[measured] KRb2InF6 (I4/m, 20 atoms per cell, 270 K, X-ray powder diffraction): cell volume = 375.2 Å³, or 18.76 Å³ per atom
[measured] PbZrS3 (Pnma, 20 atoms per cell, diffraction): cell volume = 472.6 Å³, or 23.63 Å³ per atom
[measured] LiAlTe2 (P3m1, Z = 1, single crystal, single-crystal X-ray diffraction): cell volume = 123.4 Å³, or 30.85 Å³ per atom
[measured] C8H7Cl2N3S (P-1, 42 atoms per cell, 113 K, diffraction): cell volume = 511.4 Å³, or 12.18 Å³ per atom
[measured] Sr2VO4 (I4/mmm, 14 atoms per cell, single crystal, single-crystal diffraction): cell volume = 185 Å³, or 13.22 Å³ per atom
[measured] Rb2SeCl6 (Fm-3m, 36 atoms per cell, diffraction): cell volume = 993.4 Å³, or 27.59 Å³ per atom
[measured] KH4C3O4 (P21/c, Z = 4, 297 K, diffraction): cell volume = 470.5 Å³, or 9.80 Å³ per atom
[measured] SmInRh (P-62m, Z = 3, diffraction): cell volume = 194.1 Å³, or 21.57 Å³ per atom
[measured] Ta4N5 (I4/m, Z = 2): cell volume = 199.6 Å³, or 11.09 Å³ per atom
[measured] PrIr2Ge2 (CaBe2Ge2 type, P4/nmm, 10 atoms per cell): cell volume = 180.4 Å³, or 18.04 Å³ per atom
[measured] Ag3B6IO10 (Pnma, Z = 4, 293 K, diffraction): cell volume = 1044 Å³, or 13.04 Å³ per atom
[measured] EuZn2P2 (trigonal anti-La2O3 (CaAl2Si2) type, P-3m1, 5 atoms per cell, single crystal, 213 K, single-crystal X-ray diffraction): cell volume = 101.2 Å³, or 20.24 Å³ per atom
[measured] MgO (Fm-3m, 8 atoms per cell, diffraction): cell volume = 74.73 Å³, or 9.34 Å³ per atom
[measured] NaNd3GeS7 (hexagonal, P63, 24 atoms per cell, single crystal): cell volume = 509.7 Å³, or 21.24 Å³ per atom
[measured] ZrBr3 (P63/mcm, Z = 2, single crystal, X-ray diffraction): cell volume = 246.9 Å³, or 30.87 Å³ per atom
[measured] LaCu2Sn2 (P4/nmm, Z = 2, diffraction): cell volume = 209.4 Å³, or 20.94 Å³ per atom
[measured] GdZn (CsCl-type cubic, Pm-3m, Z = 1, 300 K, powder XRD): cell volume = 46.83 Å³, or 23.42 Å³ per atom
[measured] Bi4(GeO4)3 (I-43d, 76 atoms per cell): cell volume = 1164 Å³, or 15.32 Å³ per atom
[measured] PbF2 (β, fluorite type (C1), Fm-3m, Z = 4, 520 K): cell volume = 210.3 Å³, or 17.53 Å³ per atom
[measured] CuBi (orthorhombic, Co2InTb type, Pmma, Z = 4, 100 K, Pmma setting, synchrotron powder XRD): cell volume = 172.7 Å³, or 21.59 Å³ per atom
[measured] Ag5Pb2O6 (P-31m, Z = 1, diffraction): cell volume = 196.7 Å³, or 15.13 Å³ per atom
[measured] MnH20C4S2N2O10 (P-1, 39 atoms per cell, 296 K, diffraction): cell volume = 339.6 Å³, or 8.71 Å³ per atom
[measured] Na2Si4SnH4O13 (Pbcn, 96 atoms per cell, 175 K, diffraction): cell volume = 1080 Å³, or 11.25 Å³ per atom
[measured] CoMn2O4 (tetragonal spinel, I41/amd, 28 atoms per cell): cell volume = 303.6 Å³, or 10.84 Å³ per atom
[measured] C12H20Cl8N2Ni3O2 (P-1, 47 atoms per cell, diffraction): cell volume = 575.6 Å³, or 12.25 Å³ per atom
[measured] YAl3 (Ni3Sn type, P63/mmc, 8 atoms per cell, single crystal, X-ray diffraction): cell volume = 156.3 Å³, or 19.54 Å³ per atom
[measured] ZnTe (sphalerite, F-43m, 8 atoms per cell, 298 K): cell volume = 227.2 Å³, or 28.40 Å³ per atom